Calculated properties

| Formula | Symmetry | Case | experimental value | Method | Remark | Result |
|---|---|---|---|---|---|---|
| AgBi5S8 | F-43m | - | - | r²SCAN | - | r2SCAN gap without the coupling 1.77 eV |
| Ca-In-Ga compound Ca2In2Ga | No. 12 | - | - | r²SCAN | - | mean interband ε2 from 800 to 2500 nm 23 |
| ordered MgTe0.5Se0.5 | No. 8 | point defect F_Se, site 2a at 0.93 0 0.29 | - | r2SCAN+rVV10 with HSE06 band edges | - | emission width at 300 K (hole capture at charge 0) 0.61 eV |
| CaInIrO6 (calcium indium iridium oxide) | No. 163 | - | - | r²SCAN | - | states at the Fermi level per eV per atom of its element (Ca 3d) 0.035; states at the Fermi level per eV per atom of its element (In 5s) 0.015; states at the Fermi level per eV per atom of its element (In 5p) 0.035; states at the Fermi level per eV per atom of its element (Ir 5d) 1.09; states at the Fermi level per eV per atom of its element (O 2p) 0.34 |
| orthorhombic LaFeO3 | Pnma | at 600 K | - | r2SCAN+U | - | lattice thermal conductivity 2.7 W/(m K); isotopically pure lattice thermal conductivity 2.7 W/(m K); lattice thermal conductivity in 100 nm grains 2.2 W/(m K); lattice thermal diffusivity 0.84 mm²/s; isochoric heat capacity 3.21 MJ/(m³ K); heat capacity weighted anharmonic linewidth percent of frequency 6.5 |
| Zn2PN3 | Cmc21 | (110) surface, ending in half a plane of Zn over N | - | r²SCAN | - | outer atoms move out from slab middle (Zn) -0.29 Å |
| Y-Ir-Cu compound Y2IrCu2 | No. 12 | - | - | r²SCAN | - | reflectance (450 nm) 53 %; reflectance (550 nm) 52 %; reflectance (633 nm) 56 %; reflectance (650 nm) 56 % |
| Ba2Ag2CoO2Se2(001) surface | No. 139 | outermost layer half a layer of Ag, subsurface Se | - | r²SCAN | - | outer atoms move out from slab middle (Ag) -0.57 Å |
| Nb3Se2 (niobium selenide) | No. 139 | - | - | phonons alone in r2SCAN, at 300 K | - | mean free path of electrons at 300 K in r2SCAN 7.7 nm |
| RaCo2CmO5 | No. 123 | - | - | r2SCAN+U | - | volume 13.3 Å³/atom |
| 4H-AlN | P63mc | holes | - | HSE06 + spin-orbit coupling | - | highest power factor over relaxation time (300 K) 14 ×10¹⁰ W/(m K² s); highest power factor over relaxation time (600 K) 38 ×10¹⁰ W/(m K² s); highest power factor over relaxation time (900 K) 59 ×10¹⁰ W/(m K² s) |
| TaNbN (tantalum niobium nitride) | No. 11 | (010) facet, 6.2 Å film | - | GGA-PBEsol | - | density of states within about 0.2 eV of the Fermi level 0.775 states/eV per atom |
| Bi2Cu2O2TeSe | No. 99 | - | - | r²SCAN | may be too low, without LO-TO splitting | highest phonon frequency 465 cm-1 |
| Cu2ZnGeSe2S2 | No. 31 | at 300 K | - | r²SCAN | - | cubic forces at classical thermal displacements percent of harmonic 22; four phonon percent of heat carrying phonons scattering 12; tunnelling percent of conductivity 2 |
| BaAu2SiSeS3 | No. 1 | - | - | r2SCAN and r2SCAN+rVV10 | signs depend on the cell's orientation | Pockels coefficient (r12) 0.44 pm/V; Pockels coefficient (r41) 0.31 pm/V; Pockels coefficient (r51) -0.30 pm/V; Pockels coefficient (r42) -0.29 pm/V; Pockels coefficient (r63) 0.25 pm/V; Pockels coefficient (r43) 0.21 pm/V |
| AgCrO2F2 | No. 11 | at 300 K | - | r2SCAN+U | - | cubic forces at classical thermal displacements percent of harmonic 20; four phonon percent of heat carrying phonons scattering 16; tunnelling percent of conductivity 23 |
| Nb-Hf compound Nb5Hf | No. 12 | -0.5% uniaxial strain along [100] | - | r²SCAN | - | lowest optical phonon at the zone centre (negative if imaginary) 89.18 cm⁻¹ |
| PbAlIrO6 (lead aluminum iridium oxide) | No. 163 | - | - | r²SCAN | - | sizes of spin moments (with spin-orbit coupling, Ir) 0.66 μB |
| PdC10N2H10Cl6 | No. 2 | - | - | r2SCAN+rVV10 | - | bulk over shear modulus 3.12; longitudinal sound speed 3.09 km/s; transverse sound speed 1.46 km/s; mean sound speed 1.65 km/s; Debye temperature 207 K; minimum lattice thermal conductivity 0.59 W/(m K) |
| gamma-gallium selenide | - | +1% uniaxial strain along [1-100] | unstrained GaSe (R3m): band gap 2.0 eV | r²SCAN | - | calculated smallest direct gap 1.399 eV |
| ilmenite-type MgGeO3 | R-3 | - | - | HSE | - | complexity factor of the electrons in HSE06 1; electron mass in HSE06, in the lightest direction 0.35 mₑ; electron mass in HSE06, in the heaviest direction 0.40 mₑ; assured complexity factor of the electrons in HSE06 1; assured density-of-states mass of the electrons in HSE06 0.36 mₑ; least vertical distance from the electrons' band to the next, near its edge, in HSE06, up to 5 eV 3.09 eV |
| beryllium polonide | No. 216 | - | - | HSE06+D3 | - | formation energy -0.10 eV/atom |
| MgBeSn2As4 (magnesium beryllium tin arsenide) | No. 82 | - | - | r²SCAN | - | formation energy -0.31 eV/atom |
| SrPdPtO6 (strontium palladium platinum oxide) | No. 149 | - | - | r²SCAN | - | bulk modulus 100 GPa |